Crystal  Space group  System  Theory  Remark  Result  experiment
2H-tantalum diselenide  -  under +3.38% shear between [11̄00] and [0001]  HSE06+D3(BJ)  -  computed bandgap 0.0 eV  unstrained TaSe2 (P63/mmc): band gap 0 eV (a metal, no gap)
YCoRh₂C  P4/mmm  -  r2SCAN  -  interband ε2 at 0.5 eV 44; interband ε2 at 0.75 eV 36; interband ε2 at 1 eV 34; interband ε2 at 1.25 eV 25; interband ε2 at 1.5 eV 20; interband ε2 at 2 eV 21  -
zinc-blende boron arsenide  -  interstitial hydrogen diffusion, q=-1  r2SCAN  this method missed its lab check  3D migration barrier 1.00 eV  -
Ag₃Pd₅Ni₂  Pm  -  SevenNet-0 (machine-learned potential)  -  bulk elastic modulus 137 GPa  -
Y (0001) deposited on YF₃ (001) (β-YF3 structure)  -  -  r²SCAN+rVV10  this method failed a lab check: a work of adhesion's change between two substrates  ideal work of separation (W_sep) 1.25 J/m2; work of adhesion (capped at twice the metal surface energy) 1.25 J/m2; equilibrium contact angle 88 deg  -
magnesium pyrovanadate (Mg₂V₂O₇)  C2/m  -  PBEsol  -  Debye temperature from elastic constants 529.8 K; hole conductivity effective mass (directional harmonic mean) 2.011 m₀  -
Mn2TaSe6  C2/m  (40-1) surface, ending in Se (out of MnSe) over Mn (out of MnSe) and Se  r²SCAN+rVV10  -  mean in-plane tensile surface stress 0.4 N/m  -
CaMgScIn  F4̄3m  -  LDA  -  density of states within about 0.2 eV of the Fermi energy 0.669 states/eV per atom; mean magnitude of the group velocity on the Fermi surface 2.741 10⁵ m/s  -